Calculated properties

Task: estimate the DFT (PBEsol) result for rocksalt RbI.
Answer: speed of sound (longitudinal, polycrystalline) 2.233 km s⁻¹, transverse acoustic velocity vT in polycrystalline form 1.204 km s⁻¹ and elastic Debye temperature θD 109.7 K
In the lab, RbI (Fm-3m) shows a longitudinal speed of sound of 2.25 km/s (at 298 K), a transverse speed of sound of 1.179 km/s (NaCl structure, polycrystal, derived from elastic constants and density, VRH average) and a Debye temperature of 99 K (NaCl type, diffraction, from X-ray Debye-Waller factors).

Q: What does r2SCAN+rVV10 give for Rb2TiI6 (space group Fm-3m)?
A: The E_above_hull is 0.0 meV/atom, the cohesion energy is 2.96 eV per atom, the theoretical density is 4.54 g cm⁻³ and the formation energy with SOC is -1.246 eV per atom.

Task: estimate the DFT (r2SCAN) result for orthorhombic In2AuCuS4 (space group Fmm2).
Answer: elastic modulus c44 27.3 GPa, elastic modulus c55 20.8 GPa and elastic modulus c66 7.2 GPa

Q: What does DFT (r2SCAN) give for orthorhombic PdNi (space group Pmma)?
A: The occupation n_3d per Ni atom is 8.7, the centroid of the occupied Ni 3d PDOS (EF = 0) is -1.89 eV, the occupation n_4d per Pd atom is 9.3 and the centroid of the occupied Pd 4d PDOS (EF = 0) is -3.24 eV.

Q: What does DFT (r2SCAN) give for C6H15F4NS (space group P-1)?
A: The r2SCAN-calculated gap in the absence of spin-orbit effects is 4.25 eV.

Q: What does r2SCAN shifted to the HSE06 gap give for tetragonal In2Ba3O4S2 (space group I4/mmm)?
A: The refractive index at 589 nm (E ⊥ c) is 2.33 and the real part of the refractive index for E ∥ c at 589 nm is 2.46.

Q: What does r2SCAN shifted to the HSE06 gap give for monoclinic PuAg2Na2Se4 (space group C2/m)?
A: The refractive index at 589 nm for light polarized along b is 2.13, the refractive index at 589 nm for light polarized almost perpendicular to the bc plane is 2.57 and the refractive index at 589 nm at 4° to the c axis is 2.75.

Q: What does optB88-vdW give for cubic Laves phase Al2Lu?
A: The enthalpy of formation is -0.49 eV per atom.

Task: estimate the CAM-B3LYP result for monoclinic ScNa2AsSe2S2 (space group P2/m) (at the lattice parameters of Na2ScSbSe2S2).
Answer: calculated smallest direct gap 4.550 eV

Task: estimate the r2SCAN+rVV10 result for monoclinic C2H12CuN8O8 (space group C2/c).
Answer: calculated direct band gap 1.56 eV

Q: What does WC give for tetragonal Co2LuAs2 (space group I4/mmm)?
A: The total magnetic moment per atom is 0.27 μB per atom.

Task: estimate the r2SCAN+rVV10 with HSE06 band edges result for the v_Cl defect in orthorhombic C8H6Cl2O4 (space group Pnma).
Answer: number of unpaired electrons in the 0 charge state 1

Task: estimate the hybrid DFT (HSE06) result for monoclinic MoTiSr2O6 (space group C2/m).
Answer: calculated direct band gap 0.78 eV

Q: What does DFT (r2SCAN) give for monoclinic Zn3Pd2Sr2 (space group C2/m)?
A: The interband imaginary permittivity ε″ at 0.5 eV is 61, the interband imaginary permittivity ε″ at 0.75 eV is 61, the interband imaginary permittivity ε″ at 1 eV is 43, the interband imaginary permittivity ε″ at 1.25 eV is 25, the interband imaginary permittivity ε″ at 1.5 eV is 16 and the interband imaginary permittivity ε″ at 2 eV is 8.2.

Q: What does r2SCAN+D3(BJ) give for Bi substituting for Pt in 1T-PtSe2 (space group P-3m1) (1 in 9)?
A: The average DOS within approximately ±0.4 eV of the Fermi level is 0.174 states/eV per atom.

Task: estimate the r2SCAN+rVV10 result for non-crystalline Ta2O5-Y2O3 (29 mol% Y2O3, balance Ta2O5) (remark: a learned potential made the glass).
Answer: mass per unit volume 7.14 g cm⁻³

Task: estimate the MS1 result for tetragonal Cu2La3 (space group I4/mmm).
Answer: mean atomic volume 25.9 Å^3/atom

Q: What does r2SCAN+U+rVV10 give for monoclinic Cu3Te2O6Cl2 (space group C2/m)?
A: The mean atomic volume is 16.5 Å^3/atom.

Q: What does r2SCAN+rVV10 give for cubic SnSr3N (space group Pm-3m)?
A: The mean Bader atomic volume of strontium is 20.8 Å³, the mean Bader atomic volume of tin is 58.3 Å³ and the mean Bader atomic volume of nitrogen is 21.0 Å³.

Task: estimate the DFT (r2SCAN) result for Y2VPt3Si4 (space group P-4m2).
Answer: G-modulus 64.9 GPa, Young's modulus 171 GPa, Poisson's coefficient ν 0.32, theoretical density 8.92 g cm⁻³, bulk modulus (K) 154 GPa and elastic anisotropy index Aᵁ 0.13

Task: estimate the DFT (r2SCAN) result for orthorhombic TiO2 (space group Pbcn).
Answer: calculated electronic band gap 2.71 eV
In experiments on TiO2 (phase not stated), the band gap is 3.05 eV (at T above 800 K).

Q: What does DFT (r2SCAN) give for orthorhombic SnIr2Sb (space group Pmc2_1)?
A: The compression modulus is 148 GPa.

Q: What does r2SCAN with HSE06 band edges give for the Si_Se defect in monoclinic Ag2SiSe3 (space group P2_1/c) (Wyckoff site 4e at 0.34, 0.18, 0.02, growth conditions giving the lowest defect formation energy)?
A: The defect formation energy ΔHD,q (q = -2, EF = EV) is 4.72 eV.

Task: estimate the hybrid DFT (HSE06) result for NaCl-type HgO (at 12 gigapascals).
Answer: average DOS within approximately ±0.2 eV of the Fermi level 0.238 states/eV per atom and avg. Fermi velocity vF 3.481 10⁵ m/s

Q: What does DFT (r2SCAN) give for Y4IrSi3 (space group Pmm2)?
A: The density of states at the Fermi energy including spin-orbit interaction is 0.60 per eV per atom and the cohesive energy with SOC is 5.48 eV per atom.

Q: What does DFT (r2SCAN) give for tetragonal Ta2La2BaN6 (space group I4/mmm)?
A: The mean atomic volume is 16.1 Å^3/atom.

Task: estimate the DFT (r2SCAN) result for orthorhombic BiInTi4 (space group Cmmm).
Answer: main component Vzz of the EFG tensor at In -11.5 ×10²¹ V/m², (Vxx − Vyy)/Vzz at the In site 0.31, magnitude of e²qQ/h at the In site 214 MHz, highest ν_NQR(In) 35.4 MHz, main component Vzz of the EFG tensor at Bi 7.59 ×10²¹ V/m² and (Vxx − Vyy)/Vzz at the Bi site 0.74

Task: estimate the DFT (r2SCAN) result for La2InSbO7 (space group Imma) (at 600 K).
Answer: percentage ratio of third-order to harmonic forces under classical thermal sampling 21, percentage contribution of four-phonon processes to the scattering of heat-carrying phonons 16 and percentage contribution of tunneling to thermal conductivity 23

Q: What does DFT (r2SCAN) give for hexagonal TaGe2 (space group P6_222)?
A: The plasma energy ħω_p is 3.84 eV, the square root of the mean-square Fermi velocity is 4.74 ×10⁵ m/s, the electrical resistivity times electron MFP is 17.4 ×10⁻¹⁶ Ω m², the smallest intraband plasma frequency is 3.82 eV, the largest principal plasma frequency is 3.88 eV and the ρ × λ (best axis) is 16.4 ×10⁻¹⁶ Ω m².

Q: What does r2SCAN+rVV10 give for orthorhombic CdYKTe3 (space group Cmcm)?
A: The E_above_hull is 23 meV/atom, the cohesion energy is 3.61 eV per atom, the theoretical density is 5.11 g cm⁻³ and the formation energy with SOC is -1.252 eV per atom.

Task: estimate the r2SCAN+U result for CoMn3O8 (space group R-3m).
Answer: conduction-band density-of-states effective mass 2.2 m_0, conduction-band effective DOS at 300 K 8.3e+19 cm⁻³, energy of the next same-spin conduction band above the lowest conduction band 0.84 eV, E_CBM(opposite spin) − E_CBM 0.26 eV, effective mass of a hole (m*h) 6.3 m_0 and hole DOS effective mass 14 m_0

Q: What does DFT (r2SCAN) give for monoclinic SnAu2Mg8 (space group Cm)?
A: The CIELAB lightness is 88, the CIE a* is -1, the b* is 1 and the C* (CIELAB color) is 1.